SrAg in P4/mmm
functional: DFT (PBEsol)
average linear CTE at 300 K: 23.73 ppm/°C
Grüneisen parameter at 300 K: 1.594
Cp (300 K): 52.02 J/(mol K)
standard entropy at 298.15 K: 103.52 J/(mol K)

Tl3AsSe3 in R3m
functional: a learned potential, harmonic, on a structure that the potential relaxed and DFT didn't
upper-to-lower edge frequency ratio of the lowest phonon band gap (machine-learning potential, 1 if no gap): 1.2
zero-point energy from a machine-learned potential: 17.0 meV per atom
harmonic lattice entropy at 298 K from ML force field phonons: 370.3 J/(mol K)

Al3Cu in P4/mmm, tetragonal
functional: PET-OMAD-S (machine-learned potential)
lowest zone-center optical phonon frequency (negative if imaginary): 99.78 1/cm
average linear CTE at 300 K: 18.33 ppm/°C
α⊥c(300 K): 33.19 ppm/°C
linear thermal expansivity along c at 300 K: -11.40 ppm/°C
Grüneisen parameter at 300 K: 1.913
Cp (300 K): 94.52 J/(mol K)

GeMgNa2O4 in Pc, monoclinic, element: Na
functional: a learned potential, harmonic, at constant volume, on a structure that the potential relaxed and DFT didn't
lattice specific heat Cv at 298 K (harmonic phonons, ML potential): 151.2 J/(mol K)

stishovite (silicon(IV) oxide) (SiO2) in P4_2/mnm, tetragonal
functional: DFT (PBEsol)
average linear CTE at 300 K: 4.189 ppm/°C
Grüneisen parameter at 300 K: 1.220
Cp (300 K): 42.36 J/(mol K)
standard entropy at 298.15 K: 24.768 J/(mol K)
experiment: linear thermal expansion coefficient = 8 10⁻⁶/K (stishovite, along a, 291 to 773 K), Grüneisen parameter = 1.2 (stishovite), heat capacity = 42.99 J/(mol K) (298.15 K, evaluated compilation), standard entropy = 24 J/(mol K) (polycrystal, 298.15 K, thermal relaxation calorimetry)

fluorite-type niobium dihydride (NbH2) in Fm-3m, cubic
functional: DFT (PBEsol)
average linear CTE at 300 K: 4.286 ppm/°C
Grüneisen parameter at 300 K: 1.196
Cp (300 K): 28.848 J/(mol K)
standard entropy at 298.15 K: 33.87 J/(mol K)

Co2LiO4 in P2/m, monoclinic, element: Li
functional: harmonic phonons (r2SCAN+U, with PBEsol+U's Born charges)
first phononic bandgap edge ratio f_upper/f_lower from r2SCAN+U (1 when there is no gap): 1
vibrational zero-point energy at the r2SCAN+U level: 80.4 meV per atom
lattice vibrational entropy at 298 K from r²SCAN+U harmonic phonons: 95.2 J/(mol K)
vibrational heat capacity Cv at 298 K from r2SCAN+U harmonic phonons: 121.1 J/(mol K)
r2SCAN+U lithium phonon band center: 294 1/cm
average Li force constant from r2SCAN with a Hubbard U correction: 40 N/m

ordered Cs0.5Rb0.5Br in P4/mmm, tetragonal
functional: DFT (PBEsol)
average linear CTE at 300 K: 40.72 ppm/°C
Grüneisen parameter at 300 K: 1.698
Cp (300 K): 52.56 J/(mol K)
standard entropy at 298.15 K: 114.04 J/(mol K)

LaB6 in Pm-3m
functional: PET-MAD, quasi-harmonic to first order, at constant pressure (on a structure that the potential relaxed and DFT didn't)
Cp at 300 K (MLIP): 109.2 J/(mol K)
experiment: heat capacity = 96.9 J/(mol K) (298.15 K)

RuSbTcTi in P4/nmm, tetragonal, element: Sb
functional: PBEsol, harmonic, at constant volume
constant-volume heat capacity at 298 K (PBEsol, harmonic approximation): 92.4 J/(mol K)

hexagonal rhenium diboride (ReB2)
functional: DFT (PBEsol)
standard entropy at 298.15 K: 38.85 J/(mol K)

CaIrSi3 in I4mm, tetragonal, element: Ir
functional: PBEsol, harmonic, at constant volume
constant-volume heat capacity at 298 K (PBEsol, harmonic approximation): 111.5 J/(mol K)

Zr(SO4)2 (zirconium sulphate) in P-3m1, trigonal
functional: a learned potential, harmonic, at constant volume, on a structure that the potential relaxed and DFT didn't
lattice specific heat Cv at 298 K (harmonic phonons, ML potential): 173 J/(mol K)
experiment: Zr(SO4)2 (Pnma): heat capacity = 172 J/(mol K) (298 K)

CuS4Zr2 in Fd-3m, cubic, element: Cu
functional: PBEsol, harmonic, at constant volume
constant-volume heat capacity at 298 K (PBEsol, harmonic approximation): 157.5 J/(mol K)

L10 PtZn in P4/mmm, tetragonal
functional: PET-OMAD-S (machine-learned potential)
lowest zone-center optical phonon frequency (negative if imaginary): 157.2 1/cm
average linear CTE at 300 K: 12.24 ppm/°C
Grüneisen parameter at 300 K: 2.399
Cp (300 K): 49.18 J/(mol K)
standard entropy at 298.15 K: 75.62 J/(mol K)

CsFrTe in P-62m, hexagonal
functional: r2SCAN+rVV10, harmonic
upper bound over lower bound of the lowest forbidden phonon frequency range (DFT-r2SCAN, 1 if there is none): 1
r2SCAN zero-point vibrational energy: 9.6 meV per atom
vibrational contribution to the entropy at 298 K using the r²SCAN functional: 188.1 J/(mol K)

InN in F-43m
functional: PET-OMAD-S (machine-learned potential)
average linear CTE at 300 K: 4.014 ppm/°C
Grüneisen parameter at 300 K: 0.751
Cp (300 K): 39.36 J/(mol K)
standard entropy at 298.15 K: 46.18 J/(mol K)
experiment: InN (P63mc): linear thermal expansion coefficient = 3.83 10⁻⁶/K; InN (hexagonal, P63mc): standard entropy = 43.5 J/(mol K) (298 K); InN (wurtzite, P63mc): heat capacity = 41.8 J/(mol K) (300 K)

Ca4Ge6Pt7 in Im-3m, cubic
functional: a learned potential, quasi-harmonic to first order, at constant pressure, on a structure that the potential relaxed and DFT didn't
Cp at 300 K (MLIP): 410 J/(mol K)

As4O15V3 in Cm, monoclinic
functional: a learned potential, harmonic, on a structure that the potential relaxed and DFT didn't
upper-to-lower edge frequency ratio of the lowest phonon band gap (machine-learning potential, 1 if no gap): 1.04
zero-point energy from a machine-learned potential: 81.4 meV per atom
harmonic lattice entropy at 298 K from ML force field phonons: 378 J/(mol K)

Ba2InNO2 in Cmc2_1, orthorhombic
functional: a learned potential, harmonic, on a structure that the potential relaxed and DFT didn't
upper-to-lower edge frequency ratio of the lowest phonon band gap (machine-learning potential, 1 if no gap): 1.11
zero-point energy from a machine-learned potential: 44.1 meV per atom
harmonic lattice entropy at 298 K from ML force field phonons: 172.2 J/(mol K)

TaP in I41md, at 8 GPa
functional: DFT (PBEsol)
lowest zone-center optical phonon frequency (negative if imaginary): 150.0 1/cm
average linear CTE at 300 K: 4.279 ppm/°C
Grüneisen parameter at 300 K: 1.360
Cp (300 K): 42.64 J/(mol K)
standard entropy at 298.15 K: 46.04 J/(mol K)

K2HCl in P4/mmm
functional: DFT (PBEsol)
Grüneisen parameter at 300 K: 1.564
Cp (300 K): 94.84 J/(mol K)
standard entropy at 298.15 K: 141.80 J/(mol K)

ordered Cd0.5Zn0.5Te in P3m1, trigonal
functional: PET-OMAD-S (machine-learned potential)
lowest zone-center optical phonon frequency (negative if imaginary): 33.34 1/cm
average linear CTE at 300 K: 6.259 ppm/°C
α⊥c(300 K): 17.59 ppm/°C
linear thermal expansivity along c at 300 K: -16.40 ppm/°C
Grüneisen parameter at 300 K: 0.622
Cp (300 K): 48.60 J/(mol K)

Hf3Al2 in P42/mnm
functional: PBEsol, quasi-harmonic to first order, at constant pressure, with the electrons' part, if any
isobaric heat capacity Cp at 300 K (PBEsol): 120.5 J/(mol K)

NbMo2 in I4/mmm
functional: DFT (PBEsol)
standard entropy at 298.15 K: 84.39 J/(mol K)

GaHfZr in P6_3/mmc, hexagonal
functional: a learned potential, harmonic, at constant volume, on a structure that the potential relaxed and DFT didn't
lattice specific heat Cv at 298 K (harmonic phonons, ML potential): 71.7 J/(mol K)

YScO3 (yttrium orthoscandate) in Pnma, orthorhombic
functional: r2SCAN, harmonic
upper bound over lower bound of the lowest forbidden phonon frequency range (DFT-r2SCAN, 1 if there is none): 1.05
r2SCAN zero-point vibrational energy: 63.2 meV per atom
vibrational contribution to the entropy at 298 K using the r²SCAN functional: 95.5 J/(mol K)

PdBr2 (palladium dibromide) in C2/m, monoclinic
functional: r2SCAN+rVV10, harmonic, at constant volume
r2SCAN harmonic phonon heat capacity at 298 K: 71.4 J/(mol K)

ordered Zr0.5Hf0.5C in P4/mmm, tetragonal
functional: DFT (PBEsol)
standard entropy at 298.15 K: 35.78 J/(mol K)

B2 TiRu in Pm-3m
functional: PET-OMAD-S (machine-learned potential)
average linear CTE at 300 K: 7.783 ppm/°C
Grüneisen parameter at 300 K: 1.793
Cp (300 K): 46.16 J/(mol K)
standard entropy at 298.15 K: 53.48 J/(mol K)

Br2ClK in C2/m, monoclinic
functional: r2SCAN+rVV10, harmonic
upper bound over lower bound of the lowest forbidden phonon frequency range (DFT-r2SCAN, 1 if there is none): 1.1
r2SCAN zero-point vibrational energy: 19.7 meV per atom
vibrational contribution to the entropy at 298 K using the r²SCAN functional: 187.2 J/(mol K)

BaLi2Na2Te3 in P4mm, tetragonal, element: Ba
functional: PBEsol, harmonic, at constant volume
constant-volume heat capacity at 298 K (PBEsol, harmonic approximation): 188.0 J/(mol K)